Computed values

AgTeS2 (Pmn21), 1 GPa / TASK / calculated electronic band gap: 0.0 eV
YbBr2 (Pnnm) / hybrid DFT (HSE06) / calculated electronic band gap: 3.2 eV
Sn3SeS3 (P21/m) / hybrid DFT (HSE06) / calculated electronic band gap: 0.2 eV
ZnAl2S4 (Pm) / DFT (r2SCAN) / calculated electronic band gap: 2.5 eV [lab value: ZnAl2S4 (spinel, Fd-3m): band gap 3.42 eV]
Zn2Sn2O5 (P-1), non-spin-polarized / r²SCAN+U+rVV10 / calculated electronic band gap: 1.4 eV
MgTi5Mn4 (P4/mmm) / DFT (r2SCAN) / calculated electronic band gap: 0.0 eV
MnP4O12 (P21) / r²SCAN+U / calculated electronic band gap: 1.5 eV
TeO3 (P-31c) / hybrid DFT (HSE06) / calculated electronic band gap: 2.5 eV [lab value: TeO3 (R-3c): optical gap 3.1 eV (at an unstated temperature, by diffuse reflectance)]
Sr4Mg3Zn (P4/mmm) / DFT (r2SCAN) / calculated electronic band gap: 0.0 eV
SiBr4 (I-43m), 0.5 GPa / PBEsol+D3(BJ) / calculated electronic band gap: 4.1 eV
Ni3Sn (I4/mmm) / DFT (LDA) / calculated electronic band gap: 0.0 eV [lab value: Ni3Sn (P63/mmc): band gap 0 eV (a metal, no gap)]
La2Ag3SnSe6 (C2/m) / r²SCAN+rVV10 / calculated electronic band gap: 0.0 eV
C12H16F4O4 (P-1) / hybrid DFT (HSE06) / calculated electronic band gap: 6.8 eV
ThMgSi2 (I41/amd) / DFT (r2SCAN) / calculated electronic band gap: 0.0 eV
LiNbCoGa (F-43m) / hybrid DFT (HSE06) / calculated electronic band gap: 1.3 eV
Nb8Au (I4/mmm), -2% equibiaxial strain in (001) / DFT (r2SCAN) / calculated electronic band gap: 0.0 eV
LaAu4Si2 (Cmmm) / DFT (r2SCAN) / calculated electronic band gap: 0.0 eV
Fr2HgCl2F2 (I4/mmm) / hybrid DFT (HSE06) / calculated electronic band gap: 3.6 eV
Sr2FeScO5 (P21/c) / r²SCAN+U / calculated electronic band gap: 3.2 eV
RbTlPdF3Br (Pm), -1% equibiaxial strain in (001) / rVV10 / calculated electronic band gap: 1.2 eV
HfMo2S8 (P-3m1) / DD-RSH-CAM / calculated electronic band gap: 1.1 eV
Cs4TlI4Cl (I4), uniaxial [100] strain of +1.6% / hybrid DFT (HSE06) / calculated electronic band gap: 4.7 eV
KPH (P1), uniaxial [100] strain of +1.5% / vdW-DF2 / calculated electronic band gap: 1.8 eV
Rh2Pt(0001) surface (P-3m1), t_film = 19.9 Å / HSE03+SOC / calculated electronic band gap: 0.0 eV